Simulation summary

r2SCAN+rVV10 predicts that Ba2Cu2Te2S (C2/m) has a B/G of 2.04, a P-wave velocity VP of 3.58 km/s, a transverse sound velocity of 1.95 km/s, an average speed of sound of 2.17 km/s, a Debye temperature (ΘD) of 215 K and a minimum lattice thermal conductivity of 0.46 W/(m·K).
GW (G0W0@r2SCAN) predicts that Bi3SbO7 (P-1) has a calculated direct band gap of 3.95 eV, a quasiparticle weight at the valence band maximum of 0.77, a quasiparticle renormalization factor Z at the CBM of 0.82, a calculated band gap in the presence of spin-orbit coupling of 3.58 eV and a calculated Eg^dir (with SOC) of 3.71 eV. As measured, it has a band gap of 2.71 eV (powder, UV-vis diffuse reflectance).